Ni2P (P-62m): calculated and measured properties

### Thermal expansion at 300 K
| source | value | notes |
|---|---|---|
| PBEsol | 15.4 10⁻⁶/K | calculated |
| r²SCAN | 15.6 10⁻⁶/K | calculated |
| PBEsol, quasi-harmonic to first order | 13.8 10⁻⁶/K | calculated |
| experiment | 15.05 10⁻⁶/K | 300 to 1073 K |

### Density
| source | value | notes |
|---|---|---|
| r²SCAN | 7.54 g/cm³ | calculated |
| PBE | 7.33 g/cm³ | calculated |
| r²SCAN+rVV10 | 7.61 g/cm³ | calculated |
| PBEsol | 7.627 g/cm³ | calculated |
| experiment | 7.33 g/cm³ | 300 K |
| experiment | 7.2 g/cm³ | pycnometry |
| experiment | 7.331 g/cm³ | x-ray |

### Resistivity at 300 K
| source | value | notes |
|---|---|---|
| PBEsol | 37.13 μΩ cm | calculated |
| r²SCAN | 41 μΩ cm | calculated |
| experiment | 32 μΩ cm | 293 K |

### Volume
| source | value | notes |
|---|---|---|
| revTPSS | 10.69 Å³/atom | calculated |
| r²SCAN | 10.89 Å³/atom | calculated |
| LDA | 10.47 Å³/atom | calculated |
| r²SCAN+rVV10 | 10.8 Å³/atom | calculated |
| PBEsol | 10.76 Å³/atom | calculated |
| HSE06 | 10.73 Å³/atom | calculated |
| revPBE+D3 | 10.57 Å³/atom | calculated |
| vdW-DF-cx | 10.88 Å³/atom | calculated |
| RPBE | 11.47 Å³/atom | calculated |
| PBE | 11.2 Å³/atom | calculated |
| PW91 | 11.26 Å³/atom | calculated |
| r²SCANh | 10.72 Å³/atom | calculated |
| OFR2 | 10.88 Å³/atom | calculated |
| PBE0 | 10.7 Å³/atom | calculated |
| experiment | 11.17 Å³/atom | diffraction |

### Band gap
| source | value | notes |
|---|---|---|
| PBE | 0.00 eV | calculated |
| WC | 0.00 eV | calculated |
| PBEsol+DMFT | 0.00 eV | calculated |
| LDA (VWN) | 0.00 eV | calculated |
| PBEsol | 0.00 eV | calculated |
| LAK | 0.00 eV | calculated |
| HSE06 | 0.00 eV | calculated |
| HISS | 0.00 eV | calculated |
| r²SCAN | 0.00 eV | calculated |
| RPBE | 0.00 eV | calculated |
| LDA | 0.00 eV | calculated |
| r²SCAN+rVV10 | 0.00 eV | calculated |
| MS-B86bl | 0.00 eV | calculated |
| revTPSS | 0.00 eV | calculated |
| experiment | 0 eV | metallic, no gap |

### Formation energy
| source | value | notes |
|---|---|---|
| PBE | -0.488 eV/atom | calculated |
| HSE06+D3 | -0.663 eV/atom | calculated |
| vdW-DF2 | -0.225 eV/atom | calculated |
| PW91 | -0.487 eV/atom | calculated |
| PBEsol | -0.564 eV/atom | calculated |
| vdW-DF-cx | -0.521 eV/atom | calculated |
| optB86b-vdW | -0.487 eV/atom | calculated |
| HSE06 | -0.542 eV/atom | calculated |
| HSEsol | -0.621 eV/atom | calculated |
| r²SCAN-L | -0.407 eV/atom | calculated |
| LDA | -0.586 eV/atom | calculated |
| r²SCAN+rVV10 | -0.506 eV/atom | calculated |
| PBE0 | -0.545 eV/atom | calculated |
| r²SCAN | -0.491 eV/atom | calculated |
| experiment | -44 kcal/mol, or -0.636 eV/atom | formation enthalpy, 298 K |
| experiment | -184.9 kJ/mol, or -0.6388 eV/atom | formation enthalpy, hexagonal, 298 K |

### Lattice constant a
| source | value | notes |
|---|---|---|
| LDA | 5.752 Å | calculated |
| PBE | 5.881 Å | calculated |
| rev-vdW-DF2 | 5.858 Å | calculated |
| PBE0 | 5.807 Å | calculated |
| HSEsol | 5.758 Å | calculated |
| B3LYP | 5.897 Å | calculated |
| r²SCAN | 5.81 Å | calculated |
| PBEsol | 5.803 Å | calculated |
| PBE+U | 5.938 Å | calculated |
| OFR2 | 5.816 Å | calculated |
| HSE06 | 5.808 Å | calculated |
| r²SCAN-L | 5.862 Å | calculated |
| rVV10 | 5.916 Å | calculated |
| MS2 | 5.799 Å | calculated |
| experiment | 5.862 Å | hexagonal |
| experiment | 5.85 Å | Fe2P type |
| experiment | 5.865 Å | Fe2P type, annealed at 850 C, XRD |
| experiment | 5.864 Å | Fe2P type, 915 degrees noted beside entry |

### Heat capacity at 300 K
| source | value | notes |
|---|---|---|
| r²SCAN | 71.1 J/(K mol Ni2P) | calculated |
| PBEsol, quasi-harmonic to first order, at constant pressure, with the electrons' part, if any | 70.2 J/(K mol Ni2P) | calculated |
| experiment | 64.81 J/(mol K) | heat capacity, 298 K |

### Lattice constant c
| source | value | notes |
|---|---|---|
| PBE | 3.364 Å | calculated |
| r²SCAN+D3 | 3.327 Å | calculated |
| PBE+U | 3.572 Å | calculated |
| PBEsol | 3.32 Å | calculated |
| HSE06+D3 | 3.251 Å | calculated |
| AM05 | 3.311 Å | calculated |
| LDA | 3.289 Å | calculated |
| rVV10 | 3.399 Å | calculated |
| r²SCAN | 3.351 Å | calculated |
| HSE06 | 3.306 Å | calculated |
| PBE0 | 3.299 Å | calculated |
| vdW-DF-cx | 3.331 Å | calculated |
| PBE+D3 | 3.319 Å | calculated |
| rev-vdW-DF2 | 3.356 Å | calculated |
| experiment | 3.398 Å | Ni2P type, 298 K, powder XRD |
| experiment | 3.37 Å | Fe2P type |
| experiment | 3.36 Å | C22 |